First-principles data

[HSE06] orthorhombic lanthanum yttrium oxide in Pnma: volume per atom = 15 Å^3/atom
[BEEF-vdW] trigonal Ta2W3Co4 in P-3m1: volume per atom = 15 Å^3/atom
[r²SCAN] orthorhombic magnesium diboride in Cmmm: volume per atom = 10 Å^3/atom [expt.: MgB2 (P6/mmm): volume = 9.68 Å³/atom (diffraction)]
[r2SCAN-L] tetragonal HfNi2Si2 in I4/mmm, at 5 GPa: volume per atom = 13 Å^3/atom